Computed values

Formula & Symmetry & Case & Theory & Remark & Volume [Å³/atom] & experiment \\
\hline
Ti$_2$PSb & #194 & -2% [11-20] uniaxial strain & PET-OMat-S (machine-learned potential) & - & 17.9 & - \\
UCaO$_3$ & #51 & - & r²SCAN+U & - & 15.7 & - \\
TaHf$_3$O & #221 & - & SOGGA & - & 16.9 & - \\
PtRh$_2$V & #40 & - & r2SCAN & - & 13.8 & - \\
Al$_5$NiCo$_2$ & #107 & +2.4% [100] uniaxial strain & EAM (force field) & - & 12.5 & - \\
Ni$_5$Li$_3$OF$_{11}$ & #1 & - & r²SCAN+U & - & 10.3 & - \\
cubic BAs & - & +1.5% [001] uniaxial strain & LDA & - & 13.4 & unstrained BAs (F-43m): volume 13.63 Å³/atom (diffraction) \\
SnInCu$_2$La & #129 & - & r2SCAN & - & 21.4 & - \\
La2Rh & R-3m & - & vdW-DF3-opt2 & - & 30.6 & - \\
InAgCu$_3$ & #12 & - & r2SCAN & - & 14.8 & - \\
ScAu$_2$F$_5$ & #71 & at 6 GPa & PBEsol & - & 13.4 & - \\
Mo$_8$O$_{15}$N & #1 & - & PBEsol & - & 10.9 & - \\
Tl3CaPu2S6 & C2/m & - & r²SCAN+rVV10 & - & 26.4 & - \\
AlCo$_3$Mo$_2$ & #65 & at 6 GPa & EAM (force field) & doubtful: it relaxed to a cell whose proportions differ from the given one's by over 8% & 13.1 & - \\
LuRb$_3$Br$_6$ & #148 & - & r2SCAN & - & 40.3 & - \\
C$_{30}$H$_{18}$O$_6$ & #2 & - & r²SCAN+rVV10 & - & 9.6 & - \\